{"formula": "UNi2Al3", "sg": "P6/mmm, no. 191", "xc": "r2SCAN", "rigidity modulus [GPa]": 90.5, "Young's modulus [GPa]": 219, "Poisson's ratio σ": 0.21, "ρ_calc [g/cm3]": 7.71, "K [GPa]": 126, "universal elastic anisotropy index": 0.04, "expt.": "bulk modulus = 150 GPa (powder, 295 K, synchrotron XRD in diamond anvil cell)"}
{"formula": "Cu7BeGe", "sg": "Cm, no. 8", "xc": "r2SCAN", "rigidity modulus [GPa]": 45, "Young's modulus [GPa]": 122}
{"formula": "Ti5CN4", "sg": "R-3m, no. 166", "xc": "r2SCAN", "rigidity modulus [GPa]": 205, "Young's modulus [GPa]": 497, "expt.": "Ti5CN4 (alloy, Fm-3m): Young's modulus = 451 GPa (298 K, sound velocity)"}
{"formula": "ScInO3", "sg": "R-3, no. 148", "xc": "r2SCAN", "rigidity modulus [GPa]": 77.4, "Young's modulus [GPa]": 204, "Poisson's ratio σ": 0.31, "ρ_calc [g/cm3]": 5.65, "K [GPa]": 181, "universal elastic anisotropy index": 0.12}
{"formula": "SrFeGe", "sg": "P4/nmm, no. 129", "xc": "r2SCAN", "rigidity modulus [GPa]": 33.0, "Young's modulus [GPa]": 80.7, "Poisson's ratio σ": 0.22, "ρ_calc [g/cm3]": 5.26, "K [GPa]": 46.9, "universal elastic anisotropy index": 0.99}
{"formula": "TlCuFe2Se2S2", "sg": "C2/m, no. 12", "xc": "r2SCAN", "rigidity modulus [GPa]": 15, "Young's modulus [GPa]": 38}
{"formula": "YTaGe", "sg": "P4/nmm, no. 129", "xc": "r2SCAN", "rigidity modulus [GPa]": 62.2, "Young's modulus [GPa]": 158, "Poisson's ratio σ": 0.27, "ρ_calc [g/cm3]": 8.98, "K [GPa]": 111, "universal elastic anisotropy index": 1.8}
{"formula": "Sr4Dy4AgCu2AuTe6Se6", "sg": "Pm", "xc": "r2SCAN+rVV10", "rigidity modulus [GPa]": 26, "Young's modulus [GPa]": 67}
{"formula": "CuVO3F", "sg": "P-1, no. 2", "xc": "r2SCAN", "rigidity modulus [GPa]": 54.6, "Young's modulus [GPa]": 141, "Poisson's ratio σ": 0.29, "ρ_calc [g/cm3]": 4.61, "K [GPa]": 93.7, "universal elastic anisotropy index": 2.3}
{"formula": "FeCo5", "sg": "Cmmm, no. 65", "xc": "r2SCAN", "rigidity modulus [GPa]": 78.3, "Young's modulus [GPa]": 208, "Poisson's ratio σ": 0.33, "ρ_calc [g/cm3]": 8.83, "K [GPa]": 204, "universal elastic anisotropy index": 3.2}
{"formula": "Lu14ZrTe18", "sg": "P-1, no. 2", "xc": "r2SCAN+rVV10", "rigidity modulus [GPa]": 35, "Young's modulus [GPa]": 86}
{"formula": "Lu2Si2O7", "sg": "C2/m, no. 12", "xc": "r2SCAN", "rigidity modulus [GPa]": 70, "Young's modulus [GPa]": 184, "expt.": "Young's modulus = 198 GPa (beta (type C), ceramic, 300 K, nanoindentation)"}
{"formula": "chalcopyrite CdSiAs2", "xc": "r2SCAN", "rigidity modulus [GPa]": 35, "Young's modulus [GPa]": 89}
{"formula": "tsumgallite (GaO(OH))", "xc": "r2SCAN+rVV10", "rigidity modulus [GPa]": 85, "Young's modulus [GPa]": 214}
{"formula": "antiperovskite Y3SnC", "xc": "r2SCAN", "rigidity modulus [GPa]": 67.7, "Young's modulus [GPa]": 161, "Poisson's ratio σ": 0.19, "ρ_calc [g/cm3]": 5.66, "K [GPa]": 86.9, "universal elastic anisotropy index": 0.05}
{"formula": "La3Al4Si6", "sg": "P-3m1", "xc": "r2SCAN", "rigidity modulus [GPa]": 43, "Young's modulus [GPa]": 109}
{"formula": "KCuNiF6", "sg": "P4/nmm", "xc": "r2SCAN+U", "rigidity modulus [GPa]": 46, "Young's modulus [GPa]": 118}
{"formula": "Sc8CO3S3", "sg": "R-3m, no. 166", "xc": "r2SCAN", "rigidity modulus [GPa]": 84.8, "Young's modulus [GPa]": 207, "Poisson's ratio σ": 0.22, "ρ_calc [g/cm3]": 3.84, "K [GPa]": 125, "universal elastic anisotropy index": 0.04}
{"formula": "Y5SiSe4", "sg": "I4/m, no. 87", "xc": "r2SCAN", "rigidity modulus [GPa]": 47, "Young's modulus [GPa]": 117}
{"formula": "Sr2AlRuO6", "sg": "Fm-3m", "xc": "r2SCAN", "rigidity modulus [GPa]": 115, "Young's modulus [GPa]": 287}
{"formula": "CuCrSnS4", "sg": "P4122, no. 91", "xc": "r2SCAN", "rigidity modulus [GPa]": 45, "Young's modulus [GPa]": 116}
{"formula": "SrMnTa2N4", "sg": "Cmcm, no. 63", "xc": "r2SCAN", "rigidity modulus [GPa]": 121, "Young's modulus [GPa]": 304, "Poisson's ratio σ": 0.25, "ρ_calc [g/cm3]": 9.76, "K [GPa]": 203, "universal elastic anisotropy index": 0.10}
{"formula": "Zr3Pd4Bi4", "sg": "I-42m, no. 121", "xc": "r2SCAN", "rigidity modulus [GPa]": 39, "Young's modulus [GPa]": 103}
{"formula": "K2Sb4S7", "sg": "C2/c", "xc": "r2SCAN+rVV10", "rigidity modulus [GPa]": 11.5, "Young's modulus [GPa]": 29.6, "Poisson's ratio σ": 0.28, "ρ_calc [g/cm3]": 3.75, "K [GPa]": 22.1, "universal elastic anisotropy index": 0.78}